Compound; Space group; Case; Method; Remark; Result; experiment
orthorhombic Ag₆LaY₅; Cmmm; -; r2SCAN; -; "plasma frequency 4.12 eV; rms Fermi velocity 5.24 ×10⁵ m/s; resistivity times mean free path 15.8 ×10⁻¹⁶ Ω m²; lowest plasma frequency 4.00 eV; highest plasma frequency 4.23 eV; resistivity times mean free path along best axis 14.9 ×10⁻¹⁶ Ω m²"; -
triclinic C₇H₆BFO₃; P1̄; -; r2SCAN+rVV10; -; "nearest neighbours (H–O) 0.98 Å; nearest neighbours (C–H) 1.08 Å; nearest neighbours (C–O) 1.23 Å; nearest neighbours (C–F) 1.35 Å; nearest neighbours (B–O) 1.36 Å; nearest neighbours (C–C) 1.38 Å"; -
orthorhombic Au₄Pd₃Y; Immm; -; r2SCAN; -; "shear modulus 37.0 GPa; Young's modulus 102 GPa; Poisson ratio 0.38; density 14.3 g/cm³; hydrostatic bulk modulus 144 GPa; universal anisotropy index 0.55"; -
rhombohedral ordered Hg₀.₄Cd₀.₆S₀.₈Te₀.₂; R3m; biaxial ε_∥ = +2.25%, (101̄0) plane; SevenNet-0 (machine-learned potential); -; "energy relative to the unstrained cell 5.069 meV/atom; mean in-plane stress, positive in tension 1.263 GPa"; -
cubic Cu₄HfZn; F4̄3m; -1.5% [110] uniaxial strain; r2SCAN; -; volume 13.3 Å³/atom; -
orthorhombic ordered Ga₀.₅Al₀.₅Te; Cmc2₁; non-spin-polarized; r2SCAN+rVV10; -; computed least direct gap 1.65 eV; -
monoclinic CuO₆Se₂Sr; C2/c; at a temperature of 600 K; r2SCAN; -; "median speed (heat carriers along the best direction) 1.7 km/s; median lifetime (heat carriers along the best direction) 2.0 ps"; -
monoclinic Te₈VZr₃; C2/m; -; r2SCAN+rVV10; -; energy of formation -0.87 eV/atom; -
tetragonal AlFe₃Si₂(111); P4/mmm; non-spin-polarized; r2SCAN; -; surface energy 2.80 J/m2; -
hexagonal Mo₂N₃Zr; P6̄m2; lattice parameters set to ZrNb₂N₃ values; r2SCAN; -; density of states within about 0.4 eV of the Fermi level 0.532 states/eV per atom; -
Ca2NpTaN5; Cmc21; -; r2SCAN; -; "nearest neighbours (Ta–N) 1.87 Å; nearest neighbours (Np–N) 2.15 Å; nearest neighbours (Ca–N) 2.43 Å"; -
orthorhombic GeHg₂O₄; Fddd; -; r2SCAN; -; "electron mass within layers 0.35 m_e; electron density of states mass 0.46 m_e; effective density of conduction states at 300 K 7.8e+18 per cm³; distance to the next conduction band 2.68 eV; hole mass 3.3 m_e; hole mass within layers 2.7 m_e"; -
rhombohedral O₃PbTi; R3̄c; -; r2SCAN; -; "bulk over shear modulus 2.17; longitudinal sound speed 6.12 km/s; transverse sound speed 3.27 km/s; mean sound speed 3.65 km/s; Debye temperature 472 K; minimum lattice thermal conductivity 1.3 W/(m K)"; O3PbTi (P4mm): Debye temperature = 337 K (polycrystal, calorimetric, specific heat)
α-Cl₃Gd₂N(110); -; terminated by half a layer of Cl over Cl, pattern: 1 of 2 that end so, from the bulk band edges; HSE06; -; surface ionization energy 6.94 eV; -
rhombohedral O₅RhSc₂; R3̄m; -; r2SCAN; -; computed band gap 0.00 eV; -
orthorhombic N₂OSi₂; Cmc2₁; -; fully quasi-harmonic phonons in HSE06 (with r2SCAN's k-mesh correction); -; mean linear thermal expansion at 300 K in the full quasi-harmonic approximation by HSE06 0.8 10⁻⁶/K; linear thermal expansion coefficient = 2.86 10⁻⁶/K (polycrystal, 100% dense, 293 to 473 K, differential dilatometry)
orthorhombic AgBr₄HgLi; Imma; -; r2SCAN+rVV10; -; "field gradient Vzz (Li) 0.022 ×10²¹ V/m²; field gradient's asymmetry (Li) 0.90; quadrupole coupling size (Li) 0.021 MHz; highest NQR line (Li) 0.012 MHz; field gradient Vzz (Ag) -1.48 ×10²¹ V/m²; field gradient's asymmetry (Ag) 0.91"; -
monoclinic ErFO₃Se; P2₁/c; -; r2SCAN; -; "mean Bader charge (Er) 2.32 e; mean Bader charge (Se) 2.12 e; mean Bader charge (O) -1.21 e; mean Bader charge (F) -0.80 e"; -
orthorhombic Ga₃Sr₂; Cmcm; neutral H at an interstitial site (Hᵢ), strontium-rich, 50 atoms/cell; SevenNet-0 (machine-learned potential); -; defect formation energy -0.52 eV; -
cubic ordered InSb₀.₂₅As₀.₇₅; P4̄3m; dilute Al solute; r2SCAN+rVV10; "it replaces In; with a chemical potential of -0.4 eV for the replaced atom"; heat of solution from its element -0.70 eV; -
cubic BaTiO3; Pm-3m; -; HSE06; -; energy of formation -3.22 eV/atom; BaTiO3 (P4mm): formation enthalpy = -1659.8 kJ/mol (298 K)
TaNb5C6; C2/m; -; derived from r2SCAN and from the RPA on formation and cohesion (on r2SCAN's orbitals); -; disagreement between the RPA's formation energy and the functional's 0.033 eV per atom; -
Fm3̄m Cu(110) covered by Pm3̄m Ni₃Ge(110), lattice match 3; -; -; r2SCAN+rVV10; -; "work of separation 4.78 J/m²; shortest distance across 2.47 Å; contact potential -0.272 eV"; -
TaNb2Au; Cmmm; -; r2SCAN; -; volume 17.7 Å³/atom; -